Simulation summary

[PET-OMat-S (machine-learned potential)] Ba₂Ga₃Si (P6/mmm) (remark: without LO-TO splitting): highest-frequency Γ mode without LO–TO splitting = 286 cm^-1
[HSE06] scandium digermanide (ScGe₂) (Cmcm), +1% biaxial strain in the (001) plane (remark: without LO-TO splitting): highest-frequency Γ mode without LO–TO splitting = 274 cm^-1
[r2SCAN+rVV10] TlCl2 (I41/a) (remark: without LO-TO splitting): highest-frequency Γ mode without LO–TO splitting = 281 cm^-1
[MACE-MPA-0 (machine-learned potential)] zinc-blende cupric oxide, +2.4% uniaxial strain along [110], other dimensions held (remark: without LO-TO splitting): highest-frequency Γ mode without LO–TO splitting = 273 cm^-1; vs observed: unstrained CuO (monoclinic (tenorite), C2/c): highest zone-centre phonon 625 cm⁻¹ (powder, 300 K, Raman spectroscopy)
[r2SCAN] niobium arsenide (NbAs) (P6̄m2) (remark: without LO-TO splitting): highest-frequency Γ mode without LO–TO splitting = 265 cm^-1; vs observed: NbAs (body-centred tetragonal, non-centrosymmetric (C4v), I41md): highest zone-centre phonon 275 cm⁻¹ (single crystal, 300 K, Raman spectroscopy)
[r2SCAN] Ti₃MoRu₂ (Cmmm) (remark: without LO-TO splitting): highest-frequency Γ mode without LO–TO splitting = 282 cm^-1
[r2SCAN] alpha′-gallium(III) sulfide (Cc), -1.5% uniaxial strain along [010], other dimensions held (remark: without LO-TO splitting): highest-frequency Γ mode without LO–TO splitting = 408 cm^-1; vs observed: unstrained Ga2S3 (Cc): highest zone-centre phonon 411 cm⁻¹ (powder, infrared spectroscopy)
[AM05] Y₂AgGe (Amm2) (remark: without LO-TO splitting): highest-frequency Γ mode without LO–TO splitting = 191 cm^-1
[PBEsol] Sr₅CaZn₆ (Cmmm) (remark: without LO-TO splitting): highest-frequency Γ mode without LO–TO splitting = 152 cm^-1
[PBEsol] MgCrF₆ (R3̄) (remark: without LO-TO splitting): highest-frequency Γ mode without LO–TO splitting = 650 cm^-1
[PET-MAD-S 1.6 (machine-learned potential)] TiMoGeC₃ (P3m1) (remark: without LO-TO splitting): highest-frequency Γ mode without LO–TO splitting = 732 cm^-1
[r2SCAN+rVV10] K₂Sc₂SnS₆ (C2/m) (remark: without LO-TO splitting): highest-frequency Γ mode without LO–TO splitting = 347 cm^-1
[r2SCAN+rVV10] LaCoSi (P4/nmm) (remark: without LO-TO splitting): highest-frequency Γ mode without LO–TO splitting = 354 cm^-1
[HISS] La2Pt2Al (Immm) (remark: without LO-TO splitting): highest-frequency Γ mode without LO–TO splitting = 272 cm^-1
[r2SCAN+rVV10] Ba₃Se₂S (Immm) (remark: without LO-TO splitting): highest-frequency Γ mode without LO–TO splitting = 183 cm^-1
[rVV10] C₁₀H₆N₄O₄ (Fmmm) (remark: without LO-TO splitting): highest-frequency Γ mode without LO–TO splitting = 3130 cm^-1